First-principles data

| compound | symmetry | case | experimental value | functional | remark | result |
|---|---|---|---|---|---|---|
| Ca2RhZnO6 | C2/m | at 10 GPa | - | HSE06 | - | computed band gap E_g 0.74 eV |
| Fdd2 PtF4(110) on I4/m Ga2Te5(100) | - | - | - | r2SCAN+rVV10 | - | W_sep 1.36 J m⁻²; shortest distance across the interface 1.89 Å; interface dipole 3.08 eV |
| NiSn₃Y | Cmmm | (111) face, non-spin-polarized | - | r²SCAN | - | surface energy per unit area 0.88 J m⁻² |
| KFe2Mo2O10H3 | C2/m | - | - | r2SCAN+U shifted to the HSE06 gap | - | computed excess of the optical onset over the energy gap 0.11 eV; energy at which direct absorption first reaches 10 per micrometre 4.18 eV; α_dir(589 nm) 0.00 per μm; ideal solar cell efficiency for a 0.5 μm thick absorber with direct absorption only 4.9 % |
| ZnTeF6 | R-3 | - | - | r²SCAN | - | density-of-states mass of conduction electrons 2.4 m_e; effective DOS N_c (T = 300 K) 9.6e+19 per cm³; energy offset of the second conduction band from the first 0.99 eV; valence-band hole effective mass 1.5 m_e; density of states effective mass of holes 4.0 m_e; effective DOS N_v (T = 300 K) 2e+20 per cm³ |
| B₂Mg₃O₆ | R-3c | - | - | r²SCAN | - | energy spacing of the two uppermost valence bands 0.23 eV |
| AsAuCa | P6₃/mmc | electron transport | - | r2SCAN + spin-orbit coupling | The undoped crystal's own electrons and holes change the coefficient by 10 μV/K or more up to 10²⁰ per cm³ at 300 K, up to 10²⁰ at 600 K and up to 10²⁰ at 900 K, and the second set's often at heavier doping and lower temperature too. Those values, of which some even have their sign reversed, hang on the overlap, and on giving electrons and holes the same relaxation time. r2SCAN can close a real gap | Seebeck coefficient α for a doping density of 1e+18/cm³ at 900 K 6 μV K⁻¹; Seebeck coefficient α for a doping density of 1e+19/cm³ at 900 K 3 μV K⁻¹; Seebeck coefficient α for a doping density of 1e+20/cm³ at 900 K -21 μV K⁻¹; Seebeck coefficient α for a doping density of 1e+21/cm³ at 900 K -80 μV K⁻¹ |
| La₃LiTe₄ | I4/mmm | - | - | r2SCAN+rVV10 | - | shear modulus G 26 GPa; E-modulus 66 GPa |
| Al₂GaP₂Sb | Imm2 | - | - | PET-OMAD-S (machine-learned potential) | - | shear modulus (VRH average) 34.99 GPa; polycrystalline Young's modulus (Hill) 89.92 GPa; ν (Hill average) 0.285; Vickers hardness (empirical model) 5.284 GPa; polycrystalline longitudinal sound velocity 5.594 km s⁻¹; aggregate shear-wave velocity V_S 3.068 km s⁻¹ |
| Tl2Hg3Se4 | C2/c | - | optical gap 1.57 eV (at an unstated temperature) | HSEsol | - | computed smallest direct gap 1.90 eV |
| As₄Te₃ | R-3m | (0001) biaxial strain, ε_∥ = +1.6%, ε_⊥ = 0 | - | r²SCAN | - | electronic density of states near the Fermi level (within about 0.2 eV) 0.059 states/eV per atom; strain energy per atom 5.256 meV atom⁻¹; mean in-plane stress σ_∥ (positive = tensile) 1.973 GPa |
| AlFeNb | Imma | - | - | r²SCAN | - | d ln M/d ln V 1.40; bulk modulus −V(∂P/∂V) 161 GPa |
| AlCa₂In | Amm2 | - | - | r²SCAN | - | principal component of the electric field gradient at the indium site 13.0 ×10²¹ V/m²; quadrupole asymmetry parameter for indium 0.09; magnitude of the In quadrupole coupling constant 243 MHz; highest-frequency In NQR line 40.4 MHz; principal component of the electric field gradient at the aluminum site 2.20 ×10²¹ V/m²; quadrupole asymmetry parameter for aluminum 0.23 |
| Zn2STe | I-42d | - | - | Stillinger-Weber (force field) | - | bulk elastic modulus 91 GPa |
| cadmium dolomite (C₂CdMgO₆) | - | -1.5% [11-20] uniaxial strain | - | PBEsol | doubtful | direction-averaged hole mass m_h (harmonic mean) 2.591 m_e |
| In3AuO6 | P-1 | at 2 GPa | - | GLLB-SC | - | computed band gap E_g 2.74 eV |
| As₄Ba₂Na₄Sr | Immm | - | - | r2SCAN+rVV10 | - | heat of formation -0.96 eV/atom |
| AgAuLa₆ | I4/mmm | - | - | r²SCAN | - | d ln M/d ln V 0.92; bulk modulus −V(∂P/∂V) 38.0 GPa |
| Bi₂SnTe | P4/nmm | - | - | r2SCAN+rVV10 | - | DOS at E_F 0.14 per eV per atom |
| Co₃Cr₂Ir₃ | Pm | - | - | r²SCAN | - | C44 115 GPa; C55 120 GPa; C66 102 GPa; C15 4.8 GPa; C25 -1.3 GPa; C35 -25.2 GPa |
| La2Co2SiC | Immm | - | - | r²SCAN | - | principal component of the electric field gradient at the lanthanum site 13.6 ×10²¹ V/m²; quadrupole asymmetry parameter for lanthanum 0.81; magnitude of the La quadrupole coupling constant 67.7 MHz; highest-frequency La NQR line 13.5 MHz; principal component of the electric field gradient at the cobalt site -4.01 ×10²¹ V/m²; quadrupole asymmetry parameter for cobalt 0.73 |
| KPtRbS₂ | Imm2 | - | - | r2SCAN+rVV10 | - | number of electrons in occupied 3p states per S atom 4.9; barycentre of the filled part of the S 3p band referenced to the valence band edge E_v -2.98 eV |
| GeMn₄Pd₄ | I4/mmm | fixed Ag₄Pd₄Ge cell | - | r2SCAN+rVV10 | - | electronic density of states near the Fermi level (within about 0.2 eV) 0.460 states/eV per atom; spin polarization ratio near the Fermi energy -26.94 %; largest single-site spin moment (m_max) 4.212 μ_B |
| Co2In3 | P-3m1 | - | - | HSE06 | doubtful | bulk elastic modulus 62 GPa |